First-principles data

Within r2SCAN, Pt<sub>2</sub>Cu<sub>5</sub>Ga [Pbam, #55] is found to have an imaginary dielectric function ε<sub>2</sub> (interband only) at 0.5 eV of 61, an imaginary dielectric function ε<sub>2</sub> (interband only) at 0.75 eV of 71, an imaginary dielectric function ε<sub>2</sub> (interband only) at 1 eV of 63, an imaginary dielectric function ε<sub>2</sub> (interband only) at 1.25 eV of 35, an imaginary dielectric function ε<sub>2</sub> (interband only) at 1.5 eV of 25 and an imaginary dielectric function ε<sub>2</sub> (interband only) at 2 eV of 15. Within r2SCAN+rVV10 with HSE06 band edges, a Se-on-Te antisite in Al<sub>2</sub>TeSe<sub>2</sub> [I4<sub>1</sub>md, #109] is found to have a N<sub>unpaired</sub> (q = +1) of 1, a N<sub>unpaired</sub> (q = 0) of 0.00 and a N<sub>unpaired</sub> (q = -2) of 0.00. Within r2SCAN+rVV10, TlIn<sub>2</sub>NpBr<sub>6</sub> [R3, #146] is found to have a volume of 35.7 Å3/atom. WO(AsO<sub>4</sub>) [C2/c, #15] was studied in r2SCAN+U (remark: Some of its fitted couplings may be false, so none of these values can be relied on), where its mean atomic spin moment of tungsten including its induced spin density equals 1 μB. Within r2SCAN, Hf2FePdBi2 [I-42d] is found to have a bulk modulus B of 128 GPa. Within r2SCAN, ScRuAl4 [Pmma] is found to have a g(E<sub>F</sub>) of 0.31 per eV per atom. The (010) surface of ZrMoO4 [P2/c] was studied in r2SCAN+rVV10, where its surface energy σ equals 1.52 J/m2. Hf<sub>6</sub>PdSe<sub>2</sub> [P-62m, #189] was studied in r2SCAN, where its Hf-5d N(E<sub>F</sub>) per eV per Hf atom equals 0.56, its Pd-4d N(E<sub>F</sub>) per eV per Pd atom equals 0.23 and its Se-4p N(E<sub>F</sub>) per eV per Se atom equals 0.054. Within HSE06, MgZnO<sub>2</sub> [P-6m2, #187] ([1-100] axis strained by +2.4%, remaining dimensions unchanged) is found to have a calculated lowest direct bandgap of 3.671 eV. Experiment gives MgZnO2 (alloy, P63mc) a band gap of 4.5 eV (film). Rb<sub>3</sub>PuO<sub>4</sub>(OH)<sub>2</sub>·H<sub>2</sub>O [P2<sub>1</sub>/c, #14] was studied in r2SCAN, where its μ<sub>0M</sub> equals 0.054 T. Holes in PtIn6Ga2O8 [Fm-3m] was studied in HSE06 + spin-orbit coupling, where its Seebeck coefficient α for a doping density of 1e+18/cm³ at 600 K equals 807 uV/K, its Seebeck coefficient α for a doping density of 1e+19/cm³ at 600 K equals 609 uV/K, its Seebeck coefficient α for a doping density of 1e+20/cm³ at 600 K equals 410 uV/K and its Seebeck coefficient α for a doping density of 1e+21/cm³ at 600 K equals 209 uV/K. Within r2SCAN+rVV10, CsKPtP<sub>2</sub> [Cmcm, #63] is found to have an electron effective mass m* of 0.98 mₑ. Within r2SCAN, MgCu<sub>5</sub>Al<sub>2</sub> [I4<sub>1</sub>/amd, #141] is found to have a volume of 12.9 Å3/atom. Within PBEsol, Zn<sub>2</sub>Sn<sub>2</sub>AsBiSb<sub>2</sub> [C2, #5] is found to have a formation energy of -0.01 eV/atom. Fm-3m Au(111) on Pnma SrH2(100) was studied in r2SCAN+rVV10 (remark: this method failed a lab check: work of separation), where its work of interfacial separation equals 1.33 J/m2. Within r2SCAN + spin-orbit coupling, electron carriers in Tl<sub>2</sub>HgGeTe<sub>4</sub> [I-42m, #121] (remark: The undoped crystal's own electrons and holes change the coefficient by 10 μV/K or more up to 10¹⁸ per cm³ at 300 K, up to 10¹⁹ at 600 K and up to 10²⁰ at 900 K, and the second set's often at heavier doping and lower temperature too. Those values hang on the gap, and on giving electrons and holes the same relaxation time. r2SCAN usually makes a gap too narrow. HSE06 gives these bands a gap of 0.32 eV) is found to have a Seebeck coefficient α for a doping density of 1e+18/cm³ at room temperature of -227 uV/K, a Seebeck coefficient α for a doping density of 1e+19/cm³ at room temperature of -177 uV/K, a Seebeck coefficient α for a doping density of 1e+20/cm³ at room temperature of -60 uV/K and a Seebeck coefficient α for a doping density of 1e+21/cm³ at room temperature of -33 uV/K.